{"formula": "calcite-type CrBO3", "xc": "r2SCAN", "G-modulus [GPa]": 125, "Young's modulus [GPa]": 314}
{"formula": "CoGaAl(101) surface", "sg": "Pnma", "xc": "RPBE", "oxygen adsorption energy calculated with the RPBE functional [eV]": -0.61}
{"formula": "PdAu6Al2", "sg": "C2/m", "xc": "r2SCAN", "DOS(EF) [per eV per atom]": 0.30}
{"formula": "Mn3S4", "sg": "Fd-3m", "xc": "HSE06", "calculated spin-resolved band gap (one channel) [eV]": 2.70}
{"formula": "CuBSeS", "sg": "Cc", "case": "S vacancy", "xc": "r2SCAN with HSE06 band edges", "unpaired electron count at charge +2": 0.00, "unpaired electron count at charge 0": 0.00, "unpaired electron count at charge -1": 1, "unpaired electron count at charge -2": 0.00}
{"formula": "TiMnIrAl", "sg": "I-4m2", "xc": "r2SCAN", "average QTAIM charge of Ti [e]": 1.39, "average QTAIM charge of Mn [e]": 0.11, "average QTAIM charge of Ir [e]": -3.13, "average QTAIM charge of Al [e]": 1.64}
{"formula": "rhombohedral FeF3", "sg": "R-3c", "xc": "r2SCAN+U", "phonon cut-off frequency ν_max [cm⁻¹]": 661, "highest Γ-point LO phonon wavenumber [cm⁻¹]": 661, "mean phonon frequency [cm⁻¹]": 294, "θD (from mean phonon frequency) [K]": 564, "widest phononic band gap [cm⁻¹]": 63, "zero-point energy (ZPE) [meV per atom]": 54.7}
{"formula": "hexagonal Pt2Si", "xc": "r2SCAN, for the best-conducting or the mean polarisation", "remark": "above a zero of ε1 at 1.05 eV that is too damped to count", "energy of the lowest-lying plasmon mode for the most conducting or the mean polarization [eV]": 15.87}
{"formula": "a-As–Te (10 at.% As and 90 at.% Te)", "xc": "r2SCAN+rVV10", "remark": "a learned potential made the glass; this method failed its lab check; its conductivities tend to be low", "harmonic (Allen-Feldman) thermal conductivity at 100 K [W m⁻¹ K⁻¹]": 0.133, "harmonic (Allen-Feldman) thermal conductivity at 150 K [W m⁻¹ K⁻¹]": 0.137, "harmonic (Allen-Feldman) thermal conductivity at 200 K [W m⁻¹ K⁻¹]": 0.139, "harmonic (Allen-Feldman) thermal conductivity at 250 K [W m⁻¹ K⁻¹]": 0.139, "harmonic (Allen-Feldman) thermal conductivity at 400 K [W m⁻¹ K⁻¹]": 0.140, "harmonic (Allen-Feldman) thermal conductivity at 500 K [W m⁻¹ K⁻¹]": 0.140}
{"formula": "LiBiPd2O4", "sg": "P4/nmm", "xc": "r2SCAN", "static dielectric constant ε0": 14.7}
{"formula": "Bi2Te3", "sg": "Fdd2", "case": "(100) biaxial strain, ε = +1%", "xc": "r2SCAN", "calculated band gap Eg [eV]": 0.48, "experiment": "unstrained Bi2Te3 (rhombohedral tetradymite, R-3m): band gap = 0.15 eV (spectroscopy)"}
{"formula": "LiHfNO", "sg": "P-6m2", "xc": "WC", "calculated Eg (direct) [eV]": 1.871}